compound; symmetry; system; theory; remark; result; experiment
Y3Ni2AuIn3; P-62m, #189; -; r²SCAN; -; N(EF) 0.57 per eV per atom; -
NiZn3Mn8O16; P-4m2, #115; -; PBE+U; -; "a-axis lattice constant 6.185 angstrom; lattice parameter c 8.164 angstrom"; -
Mg3Zn4Te7; Cm, #8; -; r²SCAN; -; mean atomic volume 31 Å3/atom; -
CaFe2O4; Cmcm, #63; -; r2SCAN+U; -; "one-dimensional rms displacement of Ca atoms at 0 K 0.045 angstrom; one-dimensional rms displacement of Fe atoms at 0 K 0.040 angstrom; one-dimensional rms displacement of O atoms at 0 K 0.054 angstrom"; -
BaAl2O4; Ama2, #40; +1% biaxial strain in the (001) plane; r²SCAN; -; mean atomic volume 15 Å3/atom; unstrained BaAl2O4 (P6322): volume 14.82 Å³/atom (diffraction)
Rb2AgNbS4; Fddd, #70; F_S defect; HSE06; -; "(0/+) charge transition level above the VBM 1.82 eV; (0/+) charge transition level below the CBM 1.31 eV; (-/0) charge transition level above the VBM 2.85 eV; (-/0) charge transition level below the CBM 0.28 eV"; -
Nb2RuIrO8; Imm2; +1% biaxial strain in the (001) plane; TM; -; magnetization M 0.1 μB per atom; -
Y2Pt4CuAs3; P-4m2, #115; -; r²SCAN; -; "absorptive part of the interband relative permittivity at 3 eV 12; absorptive part of the interband relative permittivity at 5 eV 7.6"; -
ordered SrTe0.8S0.2; I4/mmm, #139; hole transport; r2SCAN+SOC; -; "peak τ-scaled power factor σS²/τ at 300 K 3.0 ×10¹⁰ W/(m K² s); peak τ-scaled power factor σS²/τ at 600 K 8.9 ×10¹⁰ W/(m K² s); peak τ-scaled power factor σS²/τ at 900 K 17 ×10¹⁰ W/(m K² s)"; -
Mn3Pd5; Cmmm, #65; Pd 3d, reference: palladium, in space group 225; r²SCAN; -; "binding energy EB (EF = 0) 335.80 eV; binding energy shift ΔEB 0.72 eV; initial-state CLS 0.12 eV; final-state contribution to the core-level shift 0.59 eV"; -
InZrSc5Sn; Amm2; -; N12; -; density of states within about 0.2 eV of the Fermi energy 1.717 states/eV per atom; -
LaAlO3; Imma, #74; at 600 K; r²SCAN; -; "median mean free path of heat-carrying phonons 1.8 nm; median heat-carrier speed 3.7 km s⁻¹; median τ of heat-carrying phonons 0.47 ps"; -
C3BrN; P21/m; -; HSE06+D3; -; "calculated smallest direct gap 4.959 eV; harmonic mean of the directional hole effective masses 1.643 m₀"; -
AgCuZnSnTe4; I-4, #82; -; r2SCAN+rVV10; -; "shortest Cu–Te bond length 2.55 angstrom; shortest Zn–Te bond length 2.66 angstrom; shortest Ag–Te bond length 2.75 angstrom; shortest Sn–Te bond length 2.80 angstrom"; -
Ba2YPtO6; Fm-3m; -; r²SCAN; -; "on-site magnetic moment m_Pt 0.34 μ_B; on-site magnetic moment m_O 0.09 μ_B"; -
B2 HoRh (110)/cubic KCl (100) interface; -; -; r2SCAN+rVV10; this method failed a lab check: work of separation; work per unit area to separate the interface into two free surfaces 0.47 J/m²; -
CsCl-type TmTl (100)/monoclinic AlGa3N4 (010) [wurtzite (11-20)] contact; -; -; r2SCAN+rVV10 with HSE06 band edges; "this method failed a lab check: a barrier's change between two metals on one substrate; 4f levels left out"; "electron barrier height 1.39 eV; hole barrier height 2.34 eV"; -
a-Si0.43N0.31H0.26 (2.495 g/cc); -; -; r2SCAN+rVV10; "a learned potential made the glass; this method failed its lab check; its conductivities tend to be low"; "harmonic (Allen-Feldman) thermal conductivity at 100 K 0.396 W/m·K; harmonic (Allen-Feldman) thermal conductivity at 150 K 0.580 W/m·K; harmonic (Allen-Feldman) thermal conductivity at 200 K 0.710 W/m·K; harmonic (Allen-Feldman) thermal conductivity at 250 K 0.804 W/m·K; harmonic (Allen-Feldman) thermal conductivity at 400 K 0.965 W/m·K; harmonic (Allen-Feldman) thermal conductivity at 500 K 1.02 W/m·K"; -
CaYMg14; P-6m2; -; r²SCAN; -; "Y 4d PDOS per atom integrated over occupied states 3.1; occupied Y 4d band center relative to the Fermi level -1.17 eV"; -
Cr3Se2S2; C2/m, #12; -; r²SCAN; -; "average volume of chromium atoms by Bader partitioning 10.6 Å³; average volume of selenium atoms by Bader partitioning 26.0 Å³; average volume of sulfur atoms by Bader partitioning 22.7 Å³"; -
TlInCr2O8; C2/m, #12; -; r²SCAN; -; "Vzz at the Cr nucleus 1.19 ×10²¹ V/m²; EFG asymmetry (Cr) 0.77; modulus of the chromium nuclear quadrupole coupling e²Qq/h 4.31 MHz; highest-frequency Cr NQR line 2.36 MHz"; -
ScUS3; Cmcm; at 300 K; r²SCAN; -; "50% thermal conductivity accumulation frequency 56 cm^-1; 90% thermal conductivity accumulation frequency 200 cm^-1"; -
Na2BiCrF8; Cmmm, #65; -; r2SCAN+U; -; magnetization M 0.2 μB per atom; -
HfMo2TiO8; P2/m, #10; -; r²SCAN; -; mean atomic volume 11 Å3/atom; -
Bi3In5O12; Ia-3d, #230; -; r2SCANh; -; calculated VBM–CBM gap 3.6 eV; -
Ni3As; Cmcm, #63; -; r²SCAN; -; "absorptive part of the interband relative permittivity at 0.5 eV 114; absorptive part of the interband relative permittivity at 0.75 eV 65; absorptive part of the interband relative permittivity at 1 eV 38; absorptive part of the interband relative permittivity at 1.25 eV 33; absorptive part of the interband relative permittivity at 1.5 eV 25; absorptive part of the interband relative permittivity at 2 eV 19"; -
Pb2AuI7; P-1; (100) surface, 17.3 Å film; PBEsol; -; surface energy 0.1 J/m²; -
CaFeIrSi2; I-4m2; -; r²SCAN; -; "average volume of calcium atoms by Bader partitioning 12.6 Å³; average volume of iron atoms by Bader partitioning 13.2 Å³; average volume of iridium atoms by Bader partitioning 24.3 Å³; average volume of silicon atoms by Bader partitioning 15.6 Å³"; -
CsCr3S3; P63/m; -; r²SCAN; -; maximum integrated spin magnetization within an atomic sphere 3.07 μ_B; -
IrAsP; P21/c, #14; hole transport; r2SCAN+SOC; The undoped crystal's own electrons and holes change the coefficient by 10 μV/K or more up to 10¹⁸ per cm³ at 900 K, and the second set's often at heavier doping and lower temperature too. Those values hang on the gap, and on giving electrons and holes the same relaxation time. r2SCAN usually makes a gap too narrow. HSE06 gives these bands a gap of 1.30 eV; "Seebeck coefficient S at T = 900 K and doping concentration 1e+18 cm⁻³ 569 uV/K; Seebeck coefficient S at T = 900 K and doping concentration 1e+19 cm⁻³ 469 uV/K; Seebeck coefficient S at T = 900 K and doping concentration 1e+20 cm⁻³ 283 uV/K; Seebeck coefficient S at T = 900 K and doping concentration 1e+21 cm⁻³ 139 uV/K"; -
α-Al2O3; R-3c, #167; Ge_Al–Ge_Al; HSE06; -; "Eb (energy cost of separating the pair) for Fermi level at the valence band maximum -0.42 eV; Eb (energy cost of separating the pair) for Fermi level in the middle of the gap -0.42 eV; Eb (energy cost of separating the pair) for neutral defects 1.35 eV"; -
Mn2TiSe3; Pm; -; r2SCAN+rVV10; -; "shortest Ti–Se bond length 2.49 angstrom; shortest Mn–Se bond length 2.50 angstrom"; -